Simulation summary

| Crystal | Symmetry | System | experiment | Method | Theoretical VBM–CBM gap [eV] |
|---|---|---|---|---|---|
| trigonal BaMgAg$_2$V$_2$O$_8$ | P-3 | -0.8% uniaxial strain along [0001] | - | PBE0 | 5.12 |
| α-PbO2-type GeO2 | Pbcn | +4.5% shear strain between [010] and [100] | unstrained GeO2 (rutile, P42/mnm): band gap = 4.6 eV (single crystal, spectroscopic ellipsometry) | PBEsol+D3(BJ) | 2.00 |
| cubic HfTiIrPd | F-43m | - | - | DFT (r2SCAN) | 0.00 |
| K2BeGeTe4 | I-42m | - | - | hybrid DFT (HSE06) | 1.09 |